Computed values

compound, space group, case, functional, remark, result, observed
tetragonal Be₂TeSe, "I4̄2d, No. 122", -, r2SCAN, without LO-TO splitting, highest zone-center phonon 569 cm-1, -
AgAs3S5, C2/m, -, HSE06, -, computed least direct gap 0.87 eV; computed band gap with spin-orbit coupling 0.85 eV, -
orthorhombic Zn₈Cu₂Ir, "Immm, No. 71", -, r2SCAN, -, absorption of a small sphere in water (400 to 700 nm) 16 μm²/μm³; absorption of a small sphere in water (700 to 1350 nm) 3.5 μm²/μm³, -
In3Pd on amorphous ZrO2, -, -, r2SCAN, a learned potential made the glass, work function of the parted electrode 4.001 eV; unrelaxed work of separation 0.469 J/m², -
orthorhombic AuRhMn₂, "Pmmm, No. 47", -, r2SCAN, -, plasma frequency 2.77 eV; rms Fermi velocity 5.99 ×10⁵ m/s; resistivity times mean free path 40.8 ×10⁻¹⁶ Ω m²; lowest plasma frequency 2.76 eV; highest plasma frequency 2.79 eV; resistivity times mean free path along best axis 40.1 ×10⁻¹⁶ Ω m², -
monoclinic NiSi (nickel monosilicide), "C2/m, No. 12", -, PBEsol, -, volume 11.8 Å³/atom, NiSi (Pnma): volume = 12.10 Å³/atom (diffraction)
Y2W2Si2C, C2/m, -, r2SCAN, -, reflectance (450 nm) 46 %; reflectance (550 nm) 47 %; reflectance (633 nm) 47 %; reflectance (650 nm) 47 %, -
orthorhombic MgCa₂Sr, "Cmcm, No. 63", -, r2SCAN, -, computed band gap 0.00 eV, -
rhombohedral MoGd₆O₁₂, "R3̄, No. 148", -, HSE06, -, electronic permittivity 4.32; refractive index 2.08; birefringence 0.057; reflectance below the gap 0.123; electronic polarisability 33.5 Å³ per formula unit, -
hexagonal Cu₆GeWSe₈, "P6₃mc, No. 186", -, r2SCAN, -, r2SCAN gap without the coupling 0.64 eV, Cu6GeWSe8 (hexagonal): band gap = 1.59 eV (polycrystal)
hexagonal AgCaSb, "P6̄m2, No. 187", -, GAM, doubtful: it relaxed to a cell whose proportions differ from the given one's by over 8%, density of states within about 0.2 eV of the Fermi level 0.213 states/eV per atom, -
orthorhombic BiLa₃O₇, "Cmcm, No. 63", -, HSE06, -, computed least direct gap 2.99 eV, -
monoclinic C₆H₅Cu₂N₅, "P2₁/c, No. 14", "O dopant on a N site (O_N), site 4e at 0.29 0.06 0.78", r2SCAN+rVV10 with HSE06 band edges, further charges may be stable, zero phonon line (hole capture at charge 0) 2.00 eV; relaxation energy (hole capture at charge 0) 0.27 eV; mean phonon energy (hole capture at charge 0) 102 meV; classical barrier to nonradiative capture (hole capture at charge 0) 2.75 eV; emission peak if radiative (hole capture at charge 0) 1.73 eV; emission width at 300 K (hole capture at charge 0) 0.40 eV, -
chalcopyrite ZnGeSb₂, "I4̄2d, No. 122", at 300 K, r2SCAN+rVV10, -, median free path (heat carriers) 240 nm; median speed (heat carriers) 2.2 km/s; median lifetime (heat carriers) 110 ps, -
rhombohedral Ag₂Ni₇La₃, "R3̄m, No. 166", -, r2SCAN, -, plasma frequency 2.64 eV; rms Fermi velocity 2.72 ×10⁵ m/s; resistivity times mean free path 20.7 ×10⁻¹⁶ Ω m²; lowest plasma frequency 2.22 eV; highest plasma frequency 3.33 eV; resistivity times mean free path along best axis 13.9 ×10⁻¹⁶ Ω m², -
Cr(SO4)F, P-1, -, HSE06, -, sizes of the largest moments within atomic spheres (Cr) 2.42 μB, -
orthorhombic Ti₂CaO₅, "Pbam, No. 55", at 300 K, r2SCAN, -, median free path (heat carriers) 16 nm; median speed (heat carriers) 3.7 km/s; median lifetime (heat carriers) 3.4 ps, -
orthorhombic GaLa₂Si₃, "Fmmm, No. 69", "K dopant on a La site (K_La) (next to 4 Ga and 8 Si), 12.5% K", r2SCAN, -, lattice constant a 8.285 Å; lattice constant b 9.029 Å; lattice constant c 14.29 Å; mean distance from the doped site to its 12 nearest neighbours 3.315 Å; change in volume per atom 0.785 %, -
monoclinic Fe₂P₂O₇ (ferrous pyrophosphate), "P2₁/c, No. 14", -, r2SCAN+U, -, computed least direct gap 3.46 eV, -
cubic Cd₃HgTe₄, "P4̄3m, No. 215", -, r2SCANh, -, volume 35.1 Å³/atom, -
L21 GaVCo₂, -, -, r2SCAN, -, unscreened plasma energy of free electrons 2.81 eV; lowest plasmon 16.88 eV; sunlight absorbed by an opaque piece 43 %; daylight through a 10 nm film 7 %; mean interband ε2 from 800 to 2500 nm 14, -
triclinic V₉TiO₂₅, "P1̄, No. 2", -, r2SCAN+U, the magnetic order is undecided, magnetic moment 0.03 μB/atom, -
Mg3FeAl9Si5, P-62m, -, r2SCAN, -, resistivity at 300 K (a) 47 μΩ cm; resistivity at 300 K (c) 56 μΩ cm, -
tetragonal lanthanum vanadate, "I4₁/amd, No. 141", -, r2SCAN, -, formation energy -3.29 eV/atom, -
orthorhombic Sn₇La₃, "Cmmm, No. 65", -, r2SCAN, -, superconducting temperature at other mu star (0.10) 2.7 K; superconducting temperature at other mu star (0.16) 1.7 K, -
monoclinic C₇H₁₄AgF₃O₃S₄Si(101̄) surface, "P2₁, No. 4", "terminated by F over 2 H (out of H₄F), a half layer of H₂C₄O₂, O, H₂F (out of H₄F), SF, S, C and 2 H, from the bulk band edges", HSE06, -, surface ionization energy 6.33 eV, -
trigonal SnNbSSe₃, "P3m1, No. 156", -, HSE06+D3(BJ), -, formation energy -0.57 eV/atom, -
cubic BiTe (bismuth monotelluride), "Fm3̄m, No. 225", -, r2SCAN+D3(BJ), doubtful: it includes the strain energy of another functional's geometry, formation energy -0.07 eV/atom, "BiTe (P-3m1): formation enthalpy = -34 kJ/mol (298 K, EMF of concentration cells)"
YSc3Al8, R3m, -, r2SCAN, -, shear modulus 75.0 GPa; Young's modulus 177 GPa; Poisson ratio 0.18; density 3.28 g/cm³; hydrostatic bulk modulus 92.1 GPa; universal anisotropy index 0.03, -
tetragonal LuB₂C₂, "P4/mbm, No. 127", electron carriers, HSE06 + SOC, -, Seebeck coefficient at 900 K (doping 1e+18 per cm³) -10 μV/K; Seebeck coefficient at 900 K (doping 1e+19 per cm³) -10 μV/K; Seebeck coefficient at 900 K (doping 1e+20 per cm³) -10 μV/K; Seebeck coefficient at 900 K (doping 1e+21 per cm³) -10 μV/K, -
orthorhombic Y₂Ba₃O₆, "Pbam, No. 55", -, r2SCAN, -, electron density of states mass 0.92 m_e; effective density of conduction states at 300 K 2.2e+19 per cm³; distance to the next conduction band 0.00 eV; hole mass 3.1 m_e; hole density of states mass 4.2 m_e; effective density of valence states at 300 K 2.2e+20 per cm³, -
tetragonal RhFeTi₄(110) surface, "P4/mmm, No. 123", 8.5 Å film, PBEsol, -, density of states within about 0.2 eV of the Fermi level 1.077 states/eV per atom, -